## tetragonal thallium indium diselenide
GGA-PBEsol results
lowest Γ-point phonon frequency excluding acoustic modes (imaginary reported as negative): 18.59 1/cm

## hexagonal boron nitride, +1% isotropic strain within the (0001) plane
rev-vdW-DF2 results
lowest Γ-point phonon frequency excluding acoustic modes (imaginary reported as negative): 38.00 1/cm

## trigonal TaSiCSn (space group P3m1, trigonal)
PET-MAD-S 1.6 (machine-learned potential) results
lowest Γ-point phonon frequency excluding acoustic modes (imaginary reported as negative): -36.26 1/cm

## wurtzite AlN (space group P63mc), at 2 GPa
GGA-PBE results
lowest Γ-point phonon frequency excluding acoustic modes (imaginary reported as negative): 237.0 1/cm

## Cr3Si-type Mo3Os, -2.4% isotropic strain within the (001) plane
PET-OMat-S (machine-learned potential) results
lowest Γ-point phonon frequency excluding acoustic modes (imaginary reported as negative): 103.8 1/cm

## 2H-silver, under uniaxial strain of +1% in the [1-100] direction
CHGNet 0.3.0 (machine-learned potential) results
lowest Γ-point phonon frequency excluding acoustic modes (imaginary reported as negative): 47.23 1/cm

## rhombohedral cadmium chloride (CdCl2) (space group R-3m, rhombohedral), at 3 GPa
PBE+D3(BJ) results
lowest Γ-point phonon frequency excluding acoustic modes (imaginary reported as negative): 143.4 1/cm
direction-averaged lattice contribution to the thermal conductivity at 300 K: 3.301 W/m·K
basal-plane (⊥ c) lattice thermal conductivity at T = 300 K: 3.837 W/m·K
lattice thermal conductivity parallel to c (300 K): 2.230 W/m·K
average lattice thermal conductivity of the isotopically pure crystal at 300 K: 3.332 W/m·K

## rhombohedral zinc germanium nitride (ZnGeN2) (space group R-3m, rhombohedral)
GGA-PBEsol results
lowest Γ-point phonon frequency excluding acoustic modes (imaginary reported as negative): 92.67 1/cm
direction-averaged lattice contribution to the thermal conductivity at 300 K: 6.056 W/m·K
basal-plane (⊥ c) lattice thermal conductivity at T = 300 K: 7.192 W/m·K
average lattice thermal conductivity of the isotopically pure crystal at 300 K: 6.147 W/m·K

## trigonal ScAgS2 (space group P3m1, trigonal)
SevenNet-0 (machine-learned potential) results
lowest Γ-point phonon frequency excluding acoustic modes (imaginary reported as negative): 42.00 1/cm

## B2 MgY (space group Pm-3m), +1.6% uniaxial strain along [110]
GGA-PBEsol results
lowest Γ-point phonon frequency excluding acoustic modes (imaginary reported as negative): 222.5 1/cm
electron-phonon mass enhancement parameter λ: 0.506
conduction-electron mean free path at 300 K: 2.707 nm

## orthorhombic Ta3NbC4 (space group Cmmm, orthorhombic)
SevenNet-l3i5 (machine-learned potential) results
lowest Γ-point phonon frequency excluding acoustic modes (imaginary reported as negative): 71.04 1/cm

## hcp titanium, (0001) plane strained biaxially by -2.4%, remaining dimensions unchanged
r²SCAN results
lowest Γ-point phonon frequency excluding acoustic modes (imaginary reported as negative): 140.9 1/cm
ab-plane electron-phonon resistivity at 300 K: 42.10 μΩ·cm
c-axis electron-phonon resistivity at 300 K: 38.28 μΩ·cm
electron-phonon mass enhancement parameter λ: 0.507
conduction-electron mean free path at 300 K: 3.271 nm
measured: unstrained Ti (P63/mmc): resistivity 48 μΩ cm (single crystal, along c, 273 K), electron–phonon coupling constant 0.38 (by McMillan's formula, from Tc and Debye temperature, mu* = 0.13); unstrained Ti (α, hexagonal close-packed, P63/mmc): resistivity 45.35 μΩ cm (single crystal, in the basal plane, 298 K)

## cubic LaIn3 (space group Pm-3m, cubic)
GGA-PBEsol results
lowest Γ-point phonon frequency excluding acoustic modes (imaginary reported as negative): 74.27 1/cm
electron-phonon mass enhancement parameter λ: 0.484
conduction-electron mean free path at 300 K: 8.287 nm
measured: electron–phonon coupling constant 0.44 (by McMillan's formula, from Tc and heat capacity)

## rhombohedral RuAl6 (space group R-3, rhombohedral)
PET-MAD-S 1.6 (machine-learned potential) results
lowest Γ-point phonon frequency excluding acoustic modes (imaginary reported as negative): 144.2 1/cm

## zincblende aluminum arsenide (space group F-43m, cubic), under uniaxial strain of +0.8% in the [001] direction
PBE+D3 results
lowest Γ-point phonon frequency excluding acoustic modes (imaginary reported as negative): 349.7 1/cm

## cubic TaW3 (space group Pm-3m, cubic)
GGA-PBEsol results
lowest Γ-point phonon frequency excluding acoustic modes (imaginary reported as negative): 98.37 1/cm

## tetragonal KMgAs (space group P4/nmm, tetragonal)
GGA-PBEsol results
lowest Γ-point phonon frequency excluding acoustic modes (imaginary reported as negative): 100.1 1/cm
direction-averaged lattice contribution to the thermal conductivity at 300 K: 3.833 W/m·K
basal-plane (⊥ c) lattice thermal conductivity at T = 300 K: 4.948 W/m·K
lattice thermal conductivity parallel to c (300 K): 1.604 W/m·K
average lattice thermal conductivity of the isotopically pure crystal at 300 K: 3.902 W/m·K

## NiAgCu2 (space group I4/mmm)
PET-OMat-S (machine-learned potential) results
lowest Γ-point phonon frequency excluding acoustic modes (imaginary reported as negative): 137.6 1/cm

## CuAl2-type CuIn2
MACE-MPA-0 (machine-learned potential) results
lowest Γ-point phonon frequency excluding acoustic modes (imaginary reported as negative): 60.80 1/cm

## alpha-lithium oxide
PBE+D3(BJ) results
lowest Γ-point phonon frequency excluding acoustic modes (imaginary reported as negative): 457.0 1/cm

## Na2HgO2 (space group I4/mmm)
GGA-PBEsol results
lowest Γ-point phonon frequency excluding acoustic modes (imaginary reported as negative): 103.9 1/cm
direction-averaged lattice contribution to the thermal conductivity at 300 K: 4.986 W/m·K
basal-plane (⊥ c) lattice thermal conductivity at T = 300 K: 4.350 W/m·K
lattice thermal conductivity parallel to c (300 K): 6.257 W/m·K
average lattice thermal conductivity of the isotopically pure crystal at 300 K: 5.015 W/m·K

## NaCl-type calcium sulfide, +0.8% isotropic strain within the (111) plane
GGA-PBEsol results
lowest Γ-point phonon frequency excluding acoustic modes (imaginary reported as negative): 224.4 1/cm
direction-averaged lattice contribution to the thermal conductivity at 300 K: 25.30 W/m·K
basal-plane (⊥ c) lattice thermal conductivity at T = 300 K: 25.29 W/m·K
lattice thermal conductivity parallel to c (300 K): 25.33 W/m·K
average lattice thermal conductivity of the isotopically pure crystal at 300 K: 27.17 W/m·K

## monoclinic Sn4Ge2Se3Te3 (space group P2/m, monoclinic)
PET-MAD-S 1.6 (machine-learned potential) results
lowest Γ-point phonon frequency excluding acoustic modes (imaginary reported as negative): -100.8 1/cm

## Cu3VSe4 (space group P-43m)
GGA-PBEsol results
lowest Γ-point phonon frequency excluding acoustic modes (imaginary reported as negative): 73.36 1/cm
direction-averaged lattice contribution to the thermal conductivity at 300 K: 7.328 W/m·K
average lattice thermal conductivity of the isotopically pure crystal at 300 K: 7.503 W/m·K
measured: thermal conductivity 5.79 W/(m K) (295 K, home-made apparatus)

## orthorhombic VMoN2 (space group Imm2, orthorhombic)
PET-OMat-S (machine-learned potential) results
lowest Γ-point phonon frequency excluding acoustic modes (imaginary reported as negative): 287.6 1/cm

## orthorhombic Sr2BiTaO6 (space group Amm2, orthorhombic)
SevenNet-0 (machine-learned potential) results
lowest Γ-point phonon frequency excluding acoustic modes (imaginary reported as negative): -77.62 1/cm

## tetragonal barium peroxide (space group I4/mmm, tetragonal), at 2.5 GPa
GGA-PBEsol results
lowest Γ-point phonon frequency excluding acoustic modes (imaginary reported as negative): 179.0 1/cm

## γ-TiAl (space group P4/mmm)
GGA-PBEsol results
lowest Γ-point phonon frequency excluding acoustic modes (imaginary reported as negative): 270.4 1/cm
ab-plane electron-phonon resistivity at 300 K: 16.73 μΩ·cm
c-axis electron-phonon resistivity at 300 K: 31.45 μΩ·cm
electron-phonon mass enhancement parameter λ: 0.439
conduction-electron mean free path at 300 K: 5.098 nm
measured: TiAl (phase not stated): resistivity 48.5 μΩ cm (fused sample)

## ceria (CeO2), +2% isotropic strain within the (001) plane
GGA-PBEsol results
lowest Γ-point phonon frequency excluding acoustic modes (imaginary reported as negative): 255.3 1/cm

## LiBaF3 (space group Pm-3m), at 8 GPa
GGA-PBEsol results
lowest Γ-point phonon frequency excluding acoustic modes (imaginary reported as negative): 171.9 1/cm
direction-averaged lattice contribution to the thermal conductivity at 300 K: 5.288 W/m·K
average lattice thermal conductivity of the isotopically pure crystal at 300 K: 5.310 W/m·K

## FeSi-type cobalt monosilicide, -0.5% isotropic strain within the (001) plane
PET-OMAD-S (machine-learned potential) results
lowest Γ-point phonon frequency excluding acoustic modes (imaginary reported as negative): 188.6 1/cm

## tetragonal IrCuAl4 (space group I422, tetragonal)
GGA-PBEsol results
lowest Γ-point phonon frequency excluding acoustic modes (imaginary reported as negative): 130.2 1/cm